Q: What does DFT (r2SCAN) give for ScRhSn intermetallic (P$\bar{6}$2m) (remark: metallic, and in good metals electrons carry most of the heat)?
A: The bulk over shear modulus is 2.76, the longitudinal sound speed is 4.87 km/s, the transverse sound speed is 2.41 km/s, the mean sound speed is 2.70 km/s, the Debye temperature is 303 K and the minimum lattice thermal conductivity is 0.77 W/(m K).

Task: estimate the DFT (r2SCAN) result for NbCrFe intermetallic (Amm2).
Answer: nearest neighbours (Fe–Fe) 2.38 Å, nearest neighbours (Cr–Cr) 2.40 Å, nearest neighbours (Cr–Fe) 2.43 Å and nearest neighbours (Nb–Fe) 2.82 Å

Q: What does PBEsol + spin-orbit coupling give for ThRu (Cmcm)?
A: The electron phonon coupling lambda is 0.37, the three lowest branches share of lambda is 37 %, the superconducting temperature is 0.11 K, the superconducting temperature anisotropic is 0.15 K, the superconducting temperature by McMillan's formula is 0.13 K and the superconducting temperature by Allen and Dynes formula is 0.13 K.

Q: What does DFT (r2SCAN) give for LaNi$_{4}$Al intermetallic (P$\bar{6}$m2)?
A: The interband ε2 (3 eV) is 12 and the interband ε2 (5 eV) is 7.1.

Q: What does DFT (r2SCAN) give for LaCuIn$_{5}$ intermetallic (P4/mmm)?
A: The absorption of a small sphere in water (400 to 700 nm) is 15 μm²/μm³ and the absorption of a small sphere in water (700 to 1350 nm) is 3.5 μm²/μm³.

Task: estimate the r2SCAN+rVV10 result for the InN (0001)A/GeSb$_{2}$Te$_{4}$ (0001) interface.
Answer: work of separation 1.06 J/m² and shortest distance across 2.03 Å

Q: What does r2SCAN shifted to the HSE06 gap give for RbAgCuF6 (C2)?
A: The refractive index at 589 nm (at 10° from c) is 1.55, the refractive index at 589 nm (nearly perpendicular to the bc plane) is 1.72 and the refractive index at 589 nm (along b) is 1.78.

Task: estimate the DFT (r2SCAN) result for the titanium ruthenium antimonide Ti$_{2}$Ru$_{3}$Sb$_{2}$ (R3m).
Answer: lowest optical phonon at the zone centre (negative if imaginary) 118.5 cm⁻¹

Task: estimate the r2SCAN+rVV10 shifted to the HSE06 gap result for C$_{16}$H$_{13}$BN$_{2}$ (P2$_{1}$).
Answer: refractive index at 589 nm (at 19° from c) 1.82, refractive index at 589 nm (along b) 2.00 and refractive index at 589 nm (at 45° from a) 2.26

Task: estimate the r2SCAN + spin-orbit coupling result for VCo$_{2}$Al$_{3}$ intermetallic (P4/mmm).
Answer: orbital moments (spins along c, V) -0.017 μB and orbital moments (spins along a, V) -0.020 μB

Q: What does r2SCAN with HSE06 band edges give for a largely disordered LaPd gate on a-HfSiO$_{4}$, with 2 O/nm² at the interface (remark: a learned potential made the glass; doubtful)?
A: The hole barrier is 4.96 eV.

Task: estimate the MACE-MPA-0+D3(BJ) (machine-learned potential) result for C6F15P (R-3) (at 1.5 GPa).
Answer: volume 12.3 Å³ per atom
In experiments on C6F15P (R-3) at ambient pressure, the volume is 12.85 Å³/atom (100 K, diffraction).

Task: estimate the DFT (r2SCAN) result for EuZnH4 (Pnma).
Answer: nearest neighbours (Zn–H) 1.61 Å and nearest neighbours (Eu–H) 2.38 Å

Task: estimate the r2SCAN+rVV10 result for TlLaSe2 (R-3m).
Answer: bulk modulus 41 GPa

Task: estimate the r2SCAN+rVV10 result for InAsSe3 (C2/m).
Answer: quadrupole coupling size (As) 106 MHz and highest NQR line (As) 53.2 MHz

Q: What does hybrid DFT (HSE06) give for CsMnMoCl6 (P312)?
A: The calculated least direct gap is 4.08 eV.